Calculated properties

1. ZnSi2N2 (Cmc21): DFT (r2SCAN) magnetization M 0.0 μB per atom
2. Ag₂ZnMnO₄ (P2/m): r2SCAN+U and HSE06 ε_s 12
3. Nb₂Ti₂O₉ in contact with InGaAs₂: DFT (r2SCAN) (remark: a learned potential made the glass; this method failed its lab check) dielectric layer mass density 3.200 g cm⁻³, electronic dielectric constant of the gate insulator 3.854
4. Cs2BaPb2Se4 (C2/m): r2SCAN+rVV10 calculated lowest direct bandgap including spin-orbit interaction 1.23 eV
5. MgGa2TeSe6 (C2/c): r2SCAN+rVV10 m_h* at 5° from [101] 0.36 m0, hole band mass in a direction inclined at 21° to [001] 2.0 m0, hole effective mass along the b axis 4.5 m0
6. YbFe₂P₂ (I4/mmm): DFT (r2SCAN) principal EFG component V_zz at the Fe site -0.39 ×10²¹ V/m², asymmetry parameter of the electric field gradient at Fe 0.00, principal EFG component V_zz at the P site 5.41 ×10²¹ V/m², asymmetry parameter of the electric field gradient at P 0.00
7. Cd5OS4 (I-4m2), interstitial H: hybrid DFT (HSE06) (+1/0) charge transition level above the VBM 1.72 eV, (+1/0) charge transition level below the CBM 0.02 eV
8. Ca2BiRhO6 (P21/c): DFT (r2SCAN) O 2p orbital occupancy per atom 5.1, O 2p-band center vs. VBM (occupied states) -3.48 eV
9. Fe₈Rh₇Ag (Pm3̄m): DFT (r2SCAN) magnetization M 2.1 μB per atom
10. Mg₂MoSe₃ (P1): r2SCAN+rVV10 heat of formation -1.1 eV per atom
11. β-GaO(OH): perturbation theory (r2SCAN) high-frequency dielectric constant ε_∞ used in the AMSET calculation 3.6
12. wolframite-type MnMoO4 (P2/c): DFT (r2SCAN) atomic volume 11 Å^3/atom; vs experimental value: MnMoO4 (C2/m): volume 14.23 Å³/atom (diffraction)
13. Ni₄AuAl₅ (P4/mmm): DFT (r2SCAN) DOS(E_F) (with SOC) 0.34 per eV per atom
14. MgZn₂O₃ (I4/mmm), at 1.5 GPa: DFT (PBEsol) calculated E_g (direct) 2.714 eV; vs experimental value: MgZn2O3 (alloy, P63mc): band gap 3.99 eV (film, optical transmission)
15. TaCrB3 (Cmcm): DFT (r2SCAN) bulk modulus 260 GPa
16. CdO (P6₃mc): HSE06 + spin-orbit coupling intrinsic carrier concentration at 600 K 1.9e+15 per cm³, intrinsic carrier concentration at 900 K 1.1e+17 per cm³
17. Hf₄C₂BiSe (P6̄m2): DFT (r2SCAN) DOS(E_F) (with SOC) 0.29 per eV per atom
18. ordered Mg₀.₇₅Hg₀.₂₅S (Pmn2₁), sulfur monovacancy, site 4b at 0.24 0.34 0.13: DD-RSH-CAM (remark: further charges may be stable) (+2/0) charge transition level above the VBM 2.36 eV, (+2/0) charge transition level below the CBM 1.70 eV
19. BaGa₂TeO₆ (C2/c): DFT (r2SCAN) energy above the convex hull 74 meV atom⁻¹, energy of cohesion 4.72 eV per atom, density ρ 5.32 g cm⁻³, energy of formation including the spin-orbit interaction -2.014 eV per atom
20. C₇H₈ClNOZn (P2₁2₁2₁): r2SCAN+rVV10 electron effective mass for density of states calculations 3.5 m0, N_C (300 K) 1.6e+20 per cm³, energy difference between the first and second conduction bands 0.00 eV, valence-band hole effective mass 21 m0, hole density-of-states effective mass 14 m0, effective DOS N_v (T = 300 K) 1.4e+21 per cm³
21. CdP₂ (I4₁22): HSE06 + spin-orbit coupling thermopower of the undoped material at 900 K assuming DOS-proportional scattering -549 uV/K
22. KBi₄F₁₃ (I4̄), sulfur atom occupying a fluorine lattice site, site 8g at 0.12 0.77 0.28: hybrid DFT (HSE06) (remark: further charges may be stable) (+3/−1) charge transition level above the VBM 2.84 eV, (+3/−1) charge transition level below the CBM 3.77 eV
23. CaAl2Si2-type BaMg₂As₂, barium monovacancy: r2SCAN+rVV10 with HSE06 band edges (remark: further charges may be stable) zero-phonon energy for electron capture at a centre of charge -1 1.16 eV
24. ZnInSnSe₄ (Imma): r2SCAN+rVV10 Zn 3d orbital occupancy per atom 10, occupied Zn 3d band centre relative to E_F -7.82 eV, In 5s orbital occupancy per atom 1.0, occupied In 5s band centre relative to E_F -7.06 eV, In 5p orbital occupancy per atom 1.6, Sn 5s orbital occupancy per atom 1.6
25. Ni4RhPt4 (I4/mmm): DFT (r2SCAN) real part of the dielectric function at 633 nm -17, imaginary part of the dielectric constant at a wavelength of 633 nm 29
26. Ge(BF₄)₂ (C2/m): r2SCAN+rVV10 F 2p orbital occupancy per atom 5.5, F 2p-band center vs. VBM (occupied states) -2.80 eV
27. Ga₀.₆₈₇₅Al₀.₃₁₂₅N/GaN, coherently strained to (101̄0)-oriented GaN: HSE06 + spin-orbit coupling conduction-band offset (second layer minus the first layer) -0.300 eV, calculated bandgap of the first layer 3.695 eV, calculated bandgap of the second layer 3.222 eV
28. YMn₂GeSi (I4mm): hybrid DFT (HSE06) density of states within about 0.2 eV of the Fermi energy 0.235 states/eV per atom, spin polarization near E_F -26.41 %, largest atomic spin magnetic moment 4.106 μB
29. FeAgNi (I4mm), on the lattice of FeRhNi: SevenNet-l3i5 (machine-learned potential) (remark: doubtful: it relaxed to a cell whose proportions differ from the given one's by over 8%) lowest optical phonon frequency at Γ (imaginary shown as negative) 139.1 cm⁻¹
30. Ag₈SnTe₆ (Pmn2₁): r2SCAN+rVV10 average Bader volume of Ag 22.0 Å³, average Bader volume of Sn 23.0 Å³, average Bader volume of Te 34.0 Å³
31. Y₄CS (P2/m): DFT (r2SCAN) plasma frequency 1.32 eV, √⟨v_F²⟩ 2.08 ×10⁵ m/s, interconnect figure of merit ρλ 62.1 ×10⁻¹⁶ Ω m², ħω_p,min 0.85 eV, ħω_p (max) 1.52 eV, ρ_0λ along the best axis 48.0 ×10⁻¹⁶ Ω m²
32. CoMnS₄ (P2₁/c): DFT (r2SCAN) ρλ figure of merit along the worst transport axis 72.2 ×10⁻¹⁶ Ω m², spin polarization of the current -18 %